Computed values

According to HSEsol, CaCo2Ge2Y (P-3m1) has a K0 of 92 GPa.
At the r²SCAN level, Al2Cu3Te5 (Cmc2_1) shows a K0 of 56 GPa.
At the r²SCAN+rVV10 level, Bi12InRh4 (Im-3) shows a K0 of 83 GPa.
At the r²SCAN level, AsCHfTa (P-3m1) shows a K0 of 206 GPa.
At the r²SCAN+rVV10 level, HgLi2Se4Sn (I-42m) shows a K0 of 37 GPa.
According to MACE-MPA-0 (machine-learned potential), La3Sb8Y5 (R-3m) has a K0 of 55 GPa.
According to r²SCAN+D3(BJ), Sb2Te3 (C2/m) has a K0 of 30 GPa. In experiments on Sb2Te3 (R-3m), the bulk modulus is 44.8 GPa (single crystal).
At the r²SCAN level, LiAc(CO3)2 (C2/c) shows a K0 of 91 GPa.
At the LDA level, SiTe2 (I-42d) (remark: doubtful: it relaxed to a cell whose proportions differ from the given one's by over 8%) shows a K0 of 17 GPa.
At the Stillinger-Weber (force field) level, SSe4TeZn6 (P3m1) shows a K0 of 80 GPa.
At the r²SCAN level, MgY5Zn6 (Immm) shows a K0 of 62 GPa.
At the r²SCAN+rVV10 level, As2S3 (P63) shows a K0 of 18 GPa. Experimentally, As2S3 (monoclinic alpha (orpiment), P21/c) has a bulk modulus of 13.3 GPa (300 K, high-pressure powder XRD).
At the r²SCAN+rVV10 level, Sr3AlAs3 (Cmce) shows a K0 of 48 GPa.
According to r²SCAN, AlMgPt4Sc2 (P4/mmm) has a K0 of 158 GPa.
At the r²SCAN level, Ga4LaNb2 (I4/mmm) shows a K0 of 116 GPa.
At the r²SCAN level, Ca3O7Ti2 (I4/mmm) shows a K0 of 167 GPa.
According to r²SCAN, CoGa2Mn (I4/mmm) has a K0 of 130 GPa.
At the r²SCAN level, Gd3PS3 (Pm-3m) shows a K0 of 79 GPa.
At the r²SCAN level, CoLa8Pt2 (C2/m) shows a K0 of 29 GPa.
According to r²SCAN, N5O2Zr5 (C2/m) has a K0 of 239 GPa.
According to r²SCAN, As3CaFe4 (Pnma) has a K0 of 74 GPa.
At the r²SCAN level, InMgRh4Sc2 (P4/mmm) shows a K0 of 152 GPa.
According to r²SCAN, Hf2Ti2N3 (C2/m) has a K0 of 232 GPa.
According to GGA-PBEsol, Pr4N3 (R-3m) has a K0 of 84 GPa.
At the r²SCAN level, Ge2Hf3P (Immm) shows a K0 of 132 GPa.
According to r²SCAN, Sr2LaMg (P4mm) has a K0 of 18 GPa.
At the r²SCAN+rVV10 level, Bi4HfZr (I422) shows a K0 of 83 GPa.
According to r²SCAN+rVV10, OTeZr (P4/nmm) has a K0 of 56 GPa.
According to HSE06, HfTaO4 (I41md) has a K0 of 251 GPa.
At the GGA-PBEsol level, BaLaZnNbO6 (P1) shows a K0 of 145 GPa.
At the r²SCAN+U level, BaFe2GdO5 (Pmma) shows a K0 of 139 GPa.
At the GGA-PBEsol level, AsIn4P3 (Pm-3m) shows a K0 of 80 GPa.